formula, space group, method, V/N [Å³/atom], lab value
MnUO4, Imma, r2SCAN+U, 13.0, volume = 13.06 Å³/atom (diffraction)
orthorhombic potassium molybdenum fluoride (KMoF₄), Immm, GGA-PBE, 17.2, -
rhombohedral potassium platinum sulfide (KPt₂S₃), R3̄m, r²SCAN, 23.2, volume = 22.63 Å³/atom (diffraction)
monoclinic Pt₂Br₃Cl, P2₁, r²SCAN, 28.0, -